Calculated properties

[DFT-PBEsol] In3Zr5HfN3 in #8: bulk modulus B_0 = 144 GPa
[DFT-r2SCAN] TiAu4Zn in C2/m: bulk modulus B_0 = 149 GPa
[DFT-r2SCAN] Sc3Pd2Pt in P4/mmm: bulk modulus B_0 = 131 GPa
[r2SCAN+rVV10] C13H14Cl2N2Zn in P21/m: bulk modulus B_0 = 12 GPa
[DFT-r2SCAN] Ti3AgC in Pm-3m: bulk modulus B_0 = 165 GPa
[DFT-r2SCAN] CuNiSb2 in #164: bulk modulus B_0 = 102 GPa
[DFT-r2SCAN] SnMn8Sr8Na7H48 in #8: bulk modulus B_0 = 35 GPa
[MEAM (force field)] Co2Fe2Mn in #2: bulk modulus B_0 = 191 GPa
[r2SCAN+U] MoK3O4 in #2: bulk modulus B_0 = 44 GPa
[DFT-r2SCAN] Ag4MgBa5 in #123: bulk modulus B_0 = 23 GPa
[r2SCAN+rVV10] YLa2P2 in #127: bulk modulus B_0 = 74 GPa
[DFT-r2SCAN] AlNi2La in #59: bulk modulus B_0 = 83 GPa
[DFT-PBEsol] Cd2Si2P3Sb in #5: bulk modulus B_0 = 72 GPa
[DFT-r2SCAN] GaRh2BaGe in #107: bulk modulus B_0 = 65 GPa
[DFT-r2SCAN] NbTi5C6 in #12: bulk modulus B_0 = 272 GPa
[DFT-r2SCAN] Au2Sr3 in #127: bulk modulus B_0 = 34 GPa
[DFT-r2SCAN] FeV3Zr2 in #166: bulk modulus B_0 = 117 GPa
[r2SCAN+U] NbMnLaSrO6 in #7: bulk modulus B_0 = 147 GPa
[DFT-r2SCAN] Ti3MnCu2S8 in #166: bulk modulus B_0 = 90 GPa
[optB88-vdW, Reuss's bound, as under hydrostatic pressure] reedmergnerite (NaSi3BO8): bulk modulus B_0 = 71 GPa [expt.: bulk modulus = 69.8 GPa (triclinic feldspar, B ordered in T1o, single crystal, 300 K, high-pressure single-crystal X-ray diffraction)]
[DFT-r2SCAN] Be3Pd4Si in #229: bulk modulus B_0 = 191 GPa
[DFT-r2SCAN] In2Pd5La in #71: bulk modulus B_0 = 110 GPa
[r2SCAN+rVV10] CuGa2Te4 in I-42m: bulk modulus B_0 = 39 GPa
[DFT-r2SCAN] Co2BaN2 in #140: bulk modulus B_0 = 89 GPa
[r2SCAN+rVV10] AgBaAs in #187: bulk modulus B_0 = 53 GPa
[DFT-r2SCAN] Ca4Au3In in Pmmm: bulk modulus B_0 = 51 GPa
[DFT-r2SCAN] NaTl2Ba(BO3)3 in R3: bulk modulus B_0 = 85 GPa
[r2SCAN+rVV10] ZnDy2S4 in #62: bulk modulus B_0 = 74 GPa
[r2SCAN+rVV10] Sn3Cd3Sm2 in #47: bulk modulus B_0 = 66 GPa
[PET-MAD-S 1.6 (machine-learned potential)] BiIn3Te4 in #139: bulk modulus B_0 = 38 GPa
[DFT-r2SCAN] Sn4Ti6Zr in #166: bulk modulus B_0 = 108 GPa
[DFT-r2SCAN] BaMn2N2 in I4/mmm: bulk modulus B_0 = 93 GPa